First-principles data

formula  space group  case  theory  remark  result  measured
W₂As₃  P2₁/m, No. 11  -  r²SCAN  -  resistivity–mean free path product along the worst axis 59.4 ×10⁻¹⁶ Ω m²  -
Mn₅Fe  Cm, No. 8  +1.6% biaxial strain in the (100) plane, other dimensions held  GGA-PBEsol  -  density of states within about 0.2 eV of the Fermi energy 1.261 states/eV per atom; E_strained − E_unstrained 11.58 meV per atom; mean biaxial stress (tension positive) 10.74 GPa  -
Ce2AgO2Se2  P-4m2  -  HSE  -  max. abs. magnetic moment per Ce atom (within atomic spheres) 0.63 μ_B  -
Ni₂Zn₃Ge  Fd-3m, No. 227  -  r²SCAN  -  atomic volume 13.0 A^3/atom  -
Sr₂Sc₂O₅(010) surface  C2/m, No. 12  8.2 Å film  HISS  -  E_vac − E_CBM 1.02 eV  -
CsPrS₂  R-3m, No. 166  Prᵢ defect, in the growth that favours it most  r²SCAN+rVV10 with HSE06 band edges  -  formation energy with the Fermi level at midgap 0.88 eV  -
Nd₂Ta₂O₇Cl₂(100) surface  C2/m, No. 12  outermost layer Cl (out of OCl), subsurface Nd, O (out of OCl) and O, from the bulk band edges  HSE  4f levels left out  E_vac − E_CBM 4.14 eV  -
MnPd₂Ga  Fm-3m, No. 225  -  LDA  -  atomic volume 13.7 A^3/atom  -
K₂Zn(H₂P₂O₇)₂·2H₂O  P-1, No. 2  Ba(K) defect, in the growth that favours it most  r²SCAN with HSE06 band edges  -  ΔEf(q = +1) with the Fermi energy at the VBM -2.49 eV; ΔEf(q = -1) with the Fermi energy at the VBM 9.57 eV  -
Pt₂Al₃Si(201) surface  Pmma, No. 51  -  r²SCAN  -  work function Φ 4.50 eV  -
AgGaTe₂  I-42d, No. 122  -  HSE06+D3  -  calculated Eg (direct) 1.39 eV; calculated Eg (with SOC) 1.17 eV; density ρ 6.15 g/cm³; energy relative to competing phases -19 meV per atom  band gap = 1.32 eV (chalcopyrite, 300 K), density = 6.05 g/cm³ (chalcopyrite, X-ray)
K2CaSnTe4  I-42m  -  r²SCAN+rVV10 shifted to the HSE06 gap  -  RI (long-wavelength limit) 2.54; electronic part of the relative permittivity (εel) 6.44; 589 nm refractive index 2.91; birefringence in the long-wavelength limit 0.131; birefringence (λ = 589 nm) 0.178; absorption threshold for vertical transitions at α = 1 μm⁻¹ 2.40 eV  -
Y₂Ru₃Al  P6₃/mmc, No. 194  -  r²SCAN  -  net magnetization 0.23 T; P(EF) -4 %  -
MgGeO₃  P2₁/m, No. 11  at 2 GPa  r²SCAN+D3(BJ)  -  atomic volume 11.5 A^3/atom  MgGeO3 (C2/c) at ambient pressure: volume = 10.88 Å³/atom (293 K, diffraction)
C₁₃H₁₈N₂O₂S  P-1, No. 2  -  r²SCAN + spin-orbit coupling  -  SOC-corrected r2SCAN band gap 3.76 eV  -
CaLa2O4  Fd-3m  -  r²SCAN  -  mean net atomic charge of Ca from Bader analysis 1.61 e; mean net atomic charge of La from Bader analysis 2.07 e; mean net atomic charge of O from Bader analysis -1.44 e  -